Calculated properties

NbTa2O7F (Cmmm, no. 65), p-type carriers by HSE06 with spin–orbit coupling -> Seebeck coefficient at 600 K (doping 1e+18 per cm³) 750 μV/K, Seebeck coefficient at 600 K (doping 1e+19 per cm³) 552 μV/K, Seebeck coefficient at 600 K (doping 1e+20 per cm³) 354 μV/K, Seebeck coefficient at 600 K (doping 1e+21 per cm³) 163 μV/K
ordered ZrSn0.5Si1.5 (Cmcm, no. 63) by r²SCAN -> theoretical band gap 0.00 eV
VZnTlF6 (Imma, no. 74) by r2SCAN+U -> Neel temperature 1.9 K, mean field temperature 6.9 K, Curie Weiss temperature -6.9 K, magnon bandwidth 1.8 meV, fastest magnon speed 0.99 km/s, slowest magnon speed 0.20 km/s
Ca2MnO3 (I4/mmm) by r2SCAN+U -> electron density of states mass 0.41 m_e, effective density of conduction states at 300 K 6.6e+18 per cm³, distance to the next conduction band of its spin 0.43 eV, hole mass 3.3 m_e, hole density of states mass 3.3 m_e, effective density of valence states at 300 K 1.5e+20 per cm³
IrCo5Mo2 (Amm2, no. 38) by r²SCAN -> theoretical band gap with spin-orbit coupling 0.00 eV
PbRb4P2S8 (Ibam, no. 72) by r2SCAN+rVV10 -> energy above hull 0.0 meV/atom, cohesive energy 3.58 eV/atom, density 3.54 g/cm³, formation energy with spin-orbit coupling -1.024 eV/atom
Zn2SnSiP4 (I-4) by HSE06 with spin–orbit coupling -> undoped Seebeck coefficient with scattering by density of states (900 K) -410 μV/K
Sc2CuGe2 (P4/mbm) by r²SCAN -> permittivity at 633 nm (ε1) 4.8, permittivity at 633 nm (ε2) 17
Cs5RbI6 (C2/m) by r2SCAN+rVV10 -> shear modulus 4.8 GPa, Young's modulus 12.5 GPa, Poisson ratio 0.32, density 3.79 g/cm³, hydrostatic bulk modulus 11.3 GPa, universal anisotropy index 6.7
Pd2Al (C2/m) by r2SCAN+SOC -> energy of formation -0.72 eV/atom
SnPt5Ge (P4/mmm, no. 123) by r²SCAN -> shear modulus 72.6 GPa, Young's modulus 196 GPa, Poisson ratio 0.35, density 16.9 g/cm³, hydrostatic bulk modulus 214 GPa, universal anisotropy index 0.27
ScBiSe3 (P2_1/m, no. 11) by r2SCAN+rVV10 -> nearest neighbours (Sc–Se) 2.67 Å, nearest neighbours (Bi–Se) 2.80 Å
C4H7NO4 (aspartic acid) (C2/c, no. 15) by r2SCAN+rVV10 -> mean electron mass 3.30 m_e
Sc2RhSi2 (P4/mbm) by r²SCAN -> wavelength (dip in reflectance) 650 nm, reflectance (dip in reflectance) 44 %
Fe3Si2O8 (P2_1/c, no. 14) by HSE06 -> theoretical band gap 1.88 eV
zirconium dodecaboride (100)/zirconium nitride (100) by r2SCAN+rVV10 -> work of separation 2.70 J/m², shortest distance across 1.48 Å, contact potential 3.02 eV
Ge/In0.4375Ga0.5625P on Ge(110) by HSE06 with spin–orbit coupling (remark: this method failed a lab check: barrier for electrons) -> electron barrier from the first layer into the second 0.224 eV
Rh on In2AsP(110) by r²SCAN -> interface energy -0.55 J/m²
LaVP2O8 (C2, no. 5), temperature: 300 K by r2SCAN+U -> cubic forces at classical thermal displacements percent of harmonic 13, four phonon percent of heat carrying phonons scattering 9, tunnelling percent of conductivity 11
ordered Sc0.5In0.5N (R3m, no. 160), ε_[0001] = +1.5%, uniaxial by PBEsol on HSE06 bands with spin–orbit coupling -> electron mobility at 300 K (mean over directions) 892.0 cm²/(V s), electron mobility at 300 K (along the stress) 702.6 cm²/(V s), electron mobility at 300 K (across the stress, on average) 986.7 cm²/(V s), hole mobility at 300 K (mean over directions) 27.34 cm²/(V s), hole mobility at 300 K (along the stress) 4.622 cm²/(V s), hole mobility at 300 K (across the stress, on average) 38.70 cm²/(V s)
Ni2Ca3Si4 (C2/m, no. 12) by r²SCAN (remark: metallic, and in good metals electrons carry most of the heat) -> bulk over shear modulus 2.09, longitudinal sound speed 5.98 km/s, transverse sound speed 3.23 km/s, mean sound speed 3.61 km/s, Debye temperature 403 K, minimum lattice thermal conductivity 0.97 W/(m K)
CaCuO2 (P4/mmm) by r²SCAN -> bulk modulus 137 GPa; vs lab value: bulk modulus 96 GPa
MnHgKBr6 (P-31c, no. 163) by r2SCAN+U+rVV10 -> volume 32.3 Å³/atom
Ag3CuAl2 (Pm) by HSE12+SOC -> theoretical band gap 0.00 eV
BaAu3In3 (Pmmn) by r²SCAN -> nearest neighbours (Au–In) 2.76 Å, nearest neighbours (Ba–Au) 3.44 Å
WNi4 (I4/m) by r²SCAN -> field gradient Vzz (W) -2.02 ×10²¹ V/m², field gradient's asymmetry (W) 0.00, field gradient Vzz (Ni) -1.65 ×10²¹ V/m², field gradient's asymmetry (Ni) 0.65, quadrupole coupling size (Ni) 6.46 MHz, highest NQR line (Ni) 3.45 MHz
LaRuGe (P4/nmm) by r2SCAN+rVV10 -> density of states within about 0.4 eV of the Fermi level 0.667 states/eV per atom
Y2AlH2 (I4/mmm), (112) surface by r²SCAN -> work function 2.84 eV
AlRh2Si2 (P-3m1, no. 164) by PBEsol -> lowest optical phonon at the zone centre (negative if imaginary) 161.7 cm⁻¹
AgSbF6 (silver hexafluoroantimonate) (Ia-3, no. 206) by r²SCAN -> electrons per atom (filled shells, F 2p) 5.6, band centre from the valence band top (filled shells, F 2p) -4.06 eV
Bi2AgLiS4 (P2/m, no. 10) by r²SCAN -> electron mass (along b) 0.19 m_e, electron mass (along c) 0.20 m_e, electron mass (normal to the bc plane) 1.6 m_e
Fe5CoSi2 (P-4m2) by r²SCAN -> electrons per atom (filled shells, Fe 3d) 6.9, band centre from the Fermi level (filled shells, Fe 3d) -2.59 eV, electrons per atom (filled shells, Co 3d) 8.0, band centre from the Fermi level (filled shells, Co 3d) -2.32 eV, electrons per atom (filled shells, Si 3p) 3.2, band centre from the Fermi level (filled shells, Si 3p) -4.79 eV